{"formula": "PtSeSn", "sg": "Pca21, #29", "xc": "HSE06 with spin–orbit coupling", "thermoelectric power of the undoped crystal at 600 K with density-of-states scattering [μV K⁻¹]": -522, "thermoelectric power of the undoped crystal at 900 K with density-of-states scattering [μV K⁻¹]": -341}
{"formula": "RuAsSe", "sg": "P21", "case": "F on Se's site, site 2a at 0.35 0.88 0.88", "xc": "r2SCAN with HSE06 band edges", "emission FWHM at 300 K for hole capture in charge state 0 [eV]": 0.29}
{"formula": "Au2Na2Te4Th", "sg": "C2/m, #12", "xc": "r2SCAN shifted to the HSE06 gap with spin–orbit coupling", "theoretical absorption onset energy minus bandgap [eV]": 0.56, "threshold energy for direct absorption of 10 per micrometer [eV]": 1.90, "direct optical absorption coefficient α at λ = 589 nm [per μm]": 13, "ideal solar cell efficiency η (thickness L = 0.5 μm, direct absorption) [%]": 10.0}
{"formula": "NbW4Si10", "sg": "I4/mmm", "xc": "DFT-r2SCAN", "Re(ε) at 633 nm": 23, "optical dielectric constant (imaginary part, 633 nm)": 7.9}
{"formula": "FeTe3Ti", "sg": "P21/m, #11", "xc": "r2SCAN+rVV10", "zz component of the Fe electric-field-gradient tensor in its principal axis system [×10²¹ V/m²]": -3.18, "EFG asymmetry parameter η at the Fe site": 0.80, "zz component of the Ti electric-field-gradient tensor in its principal axis system [×10²¹ V/m²]": -2.92, "EFG asymmetry parameter η at the Ti site": 0.51, "absolute value of the nuclear quadrupole coupling constant of titanium [MHz]": 17.4, "Ti NQR frequency ν_NQR (highest line) [MHz]": 3.63}
{"formula": "tetragonal CHN", "case": "P = 2 GPa", "xc": "HSE06+BSE", "binding energy of the first direct exciton [eV]": 3.568, "photon energy of the first optically allowed exciton resonance [eV]": 5.589, "n_BSE(589 nm)": 1.709}
{"formula": "ZnAsP", "sg": "I212121", "xc": "DFT-HSE06", "theoretical min. direct gap [eV]": 2.203, "directionally averaged hole effective mass (harmonic mean) [m0]": 0.238, "GH [GPa]": 36.46, "modulus of elasticity (Hill average) [GPa]": 89.78, "Poisson's ratio (Hill)": 0.231, "polycrystalline longitudinal elastic wave velocity vl [km s⁻¹]": 4.708}
{"formula": "CrMn4V5", "sg": "P4/mmm, #123", "xc": "DFT-r2SCAN", "volume scaling exponent of the magnetic moment": 2.46, "incompressibility K [GPa]": 97.5}
{"formula": "Mg2Cr3TiS8", "sg": "R-3m", "xc": "DFT-r2SCAN", "volume per atom [Å^3/atom]": 19.2}
{"formula": "TiNiAs", "sg": "Pnma", "xc": "DFT-r2SCAN", "Ti 3d PDOS at EF (states/eV/Ti atom)": 1.21, "Ni 3d PDOS at EF (states/eV/Ni atom)": 0.54, "As 4s PDOS at EF (states/eV/As atom)": 0.007, "As 4p PDOS at EF (states/eV/As atom)": 0.10}
{"formula": "ordered GeS0.25Se0.75", "sg": "P21/m, #11", "case": "free-standing 2D crystal, 2-layer-thick film", "xc": "r2SCAN+rVV10", "cleaving energy [J/m2]": 0.47}
{"formula": "FSeTe", "sg": "P-1, #2", "xc": "r2SCAN+rVV10", "reflectivity (450 nm) [%]": 39, "reflectivity (550 nm) [%]": 40, "reflectivity (633 nm) [%]": 40, "reflectivity (650 nm) [%]": 41}
{"formula": "Ba2In2O5", "sg": "I-42m", "xc": "DFT-HSE06", "theoretical electronic band gap [eV]": 3.02, "experimental value": "Ba2In2O5 (Ima2): optical gap 2.94 eV (at an unstated temperature, by diffuse reflectance spectroscopy, on a polycrystal)"}
{"formula": "BiCaLaO6Sr", "sg": "Pc, #7", "case": "electrons in the conduction band", "xc": "r2SCAN with spin–orbit coupling", "S at carrier concentration 1e+18 cm⁻³ and T = 600 K [μV K⁻¹]": -635, "S at carrier concentration 1e+19 cm⁻³ and T = 600 K [μV K⁻¹]": -438, "S at carrier concentration 1e+20 cm⁻³ and T = 600 K [μV K⁻¹]": -253, "S at carrier concentration 1e+21 cm⁻³ and T = 600 K [μV K⁻¹]": -112}
{"formula": "GaNiY", "sg": "P-6m2, #187", "xc": "DFT-PBEsol", "elastic modulus C13 [GPa]": 73.62, "elastic modulus C33 [GPa]": 101.2, "elastic modulus C44 [GPa]": 44.17, "Poisson's ratio (Hill)": 0.357, "polycrystalline longitudinal elastic wave velocity vl [km s⁻¹]": 4.568, "isotropic aggregate VS [km s⁻¹]": 2.152}
{"formula": "plumbic oxide (PbO2)", "sg": "Pnma, #62", "xc": "MS-B86bl", "DOS within ~0.4 eV of EF [states/eV per atom]": 0.604}
{"formula": "AmO6Sr2U", "sg": "P21/c, #14", "xc": "r2SCAN+U", "number of electrons in occupied 5f states per Am atom": 6.2, "VBM-referenced center of mass of the occupied Am 5f partial DOS [eV]": -0.74, "number of electrons in occupied 2p states per O atom": 4.9, "VBM-referenced center of mass of the occupied O 2p partial DOS [eV]": -3.79}
{"formula": "vanadium(II) oxide (VO)", "sg": "Pmmn, #59", "case": "temperature: 300, mass of: O, mass: 32.0", "xc": "Boltzmann equation in r2SCAN+U, with O's mass set to 32", "remark": "without scattering by spins", "r2SCAN+U phonon thermal conductivity in the b direction at 300 K from the Boltzmann transport equation with one element's atomic mass changed [W/m-K]": 66.81, "phonon thermal conductivity in the c direction at 300 K from the BTE with r2SCAN+U force constants and an artificial mass for one element [W/m-K]": 59.93}
{"formula": "NaS7SiSm3(10-10) slab", "sg": "P63, #173", "case": "top layer S, then S and Sm", "xc": "DFT-r2SCAN", "remark": "4f levels left out", "theoretical surface gap [eV]": 1.92}
{"formula": "zinc tin diarsenide (ZnSnAs2)", "sg": "P-4m2, #115", "case": "electrons in the conduction band", "xc": "r2SCAN with spin–orbit coupling", "remark": "The undoped crystal's own electrons and holes change the coefficient by 10 μV/K or more up to 10¹⁸ per cm³ at 600 K and up to 10¹⁹ at 900 K, and the second set's often at heavier doping and lower temperature too. Those values hang on the gap, and on giving electrons and holes the same relaxation time. r2SCAN usually makes a gap too narrow. HSE06 gives these bands a gap of 0.42 eV", "S at carrier concentration 1e+18 cm⁻³ and T = 900 K [μV K⁻¹]": -117, "S at carrier concentration 1e+19 cm⁻³ and T = 900 K [μV K⁻¹]": -172, "S at carrier concentration 1e+20 cm⁻³ and T = 900 K [μV K⁻¹]": -118}
{"formula": "BaCaTe2", "sg": "R-3m", "xc": "r2SCAN+rVV10 shifted to the HSE06 gap", "ordinary index no at 589 nm (E ⊥ c)": 2.58, "refractive index nc at 589 nm": 2.61}
{"formula": "AsGe2Mg2P3(210) slab", "sg": "C2, #5", "xc": "DFT-r2SCAN", "specific surface energy [J/m2]": 0.80}
{"formula": "caesium metagermanate (Cs2GeO3)", "sg": "C2/m, #12", "xc": "Slack's formula on r2SCAN's elastic constants", "κL (Slack, 300 K) [W/m-K]": 0.2}
{"formula": "Os (10-11) deposited on AlInN2 (010) [wurtzite (10-10)]", "xc": "r2SCAN+rVV10", "minimum distance across the interface d_min [Å]": 2.21, "interfacial dipole [eV]": 1.30}